Calculations on PbSe3 (space group P21/m, #11) with r²SCAN+rVV10 yield a slope of E_g versus pressure of -82.4 meV/GPa, a computed slope of E_g versus the natural logarithm of volume of 1.52 eV, a computed hydrostatic deformation potential of the lowest direct gap (dE/d ln V) of 1.81 eV and a bulk modulus of 18.4 GPa.
With r2SCAN meta-GGA, we obtain for Ca3AlAs3 (space group Pnma) a slope of E_g versus pressure of -34.5 meV/GPa, a computed slope of E_g versus the natural logarithm of volume of 1.70 eV, a computed hydrostatic deformation potential of the lowest direct gap (dE/d ln V) of 1.70 eV and a bulk modulus of 49.4 GPa.
With r2SCAN meta-GGA, we obtain for Ag3Ga2AlSe6 (space group I-4, #82) a slope of E_g versus pressure of 50.2 meV/GPa, a computed slope of E_g versus the natural logarithm of volume of -2.91 eV, a computed hydrostatic deformation potential of the lowest direct gap (dE/d ln V) of -2.91 eV and a bulk modulus of 58.0 GPa.
Calculations on SrPd3Hf4O12 (space group Im-3, #204) with r2SCAN meta-GGA yield a slope of E_g versus pressure of 13.0 meV/GPa, a computed slope of E_g versus the natural logarithm of volume of -2.81 eV, a computed hydrostatic deformation potential of the lowest direct gap (dE/d ln V) of -2.84 eV and a bulk modulus of 217 GPa.
Measurements on ScVO4 (zircon, I41/amd) find a bulk modulus of 178 GPa (300 K, high-pressure powder XRD). Calculations on scheelite-type scandium vanadate with r2SCAN meta-GGA yield a slope of E_g versus pressure of 1.8 meV/GPa, a computed slope of E_g versus the natural logarithm of volume of -0.30 eV, a computed hydrostatic deformation potential of the lowest direct gap (dE/d ln V) of -0.30 eV and a bulk modulus of 172 GPa.
With r²SCAN+rVV10, we obtain for NiSc7I12 (space group R-3, #148) a slope of E_g versus pressure of -22.4 meV/GPa, a computed slope of E_g versus the natural logarithm of volume of 0.55 eV, a computed hydrostatic deformation potential of the lowest direct gap (dE/d ln V) of -0.01 eV, a logarithmic volume derivative of the magnetic moment of 0.33 and a bulk modulus of 24.7 GPa.
Calculations on potassium tetrabromoplatinate (K2PtBr4) (space group P4/mmm, #123) with r²SCAN+rVV10 yield a slope of E_g versus pressure of -93.1 meV/GPa, a computed slope of E_g versus the natural logarithm of volume of 1.41 eV, a computed hydrostatic deformation potential of the lowest direct gap (dE/d ln V) of 1.29 eV and a bulk modulus of 15.1 GPa.
Calculations on C4H8ClCuOS (space group P21/c, #14) with r²SCAN+rVV10 yield a slope of E_g versus pressure of 18.9 meV/GPa, a computed slope of E_g versus the natural logarithm of volume of -0.32 eV, a computed hydrostatic deformation potential of the lowest direct gap (dE/d ln V) of -0.37 eV and a bulk modulus of 16.7 GPa.